[PET-OMAD-S (machine-learned potential)] B2 ScCu (space group Pm-3m) (remark: without LO-TO splitting): highest optical phonon frequency at Γ = 195 cm⁻¹
[DFT-PBEsol] galena (PbS) (space group Fm-3m), +1.5% biaxial strain in the (001) plane (remark: without LO-TO splitting): highest optical phonon frequency at Γ = 75 cm⁻¹; vs experiment: unstrained PbS (Fm-3m): highest zone-centre phonon 65.04 cm⁻¹ (300 K, zone-centre TO phonon)
[PET-OMAD-S (machine-learned potential)] IrAsSe (space group P213) (remark: without LO-TO splitting): highest optical phonon frequency at Γ = 268 cm⁻¹
[DFT-HSE06] CsRb2BiF6 (space group Pmmm) (remark: without LO-TO splitting): highest optical phonon frequency at Γ = 369 cm⁻¹
[PET-OMAD-S (machine-learned potential)] B2 LiMg (space group Pm-3m) (remark: without LO-TO splitting): highest optical phonon frequency at Γ = 322 cm⁻¹
[DFT-PBEsol] half-Heusler ScPdSb, 6 GPa (remark: without LO-TO splitting): highest optical phonon frequency at Γ = 240 cm⁻¹
[PBE+D3(BJ)] Li2CuBr3 (space group P-3m1) (remark: without LO-TO splitting): highest optical phonon frequency at Γ = 384 cm⁻¹
[DFT-PBEsol] rhombohedral LaOF (space group R-3m) (remark: without LO-TO splitting): highest optical phonon frequency at Γ = 454 cm⁻¹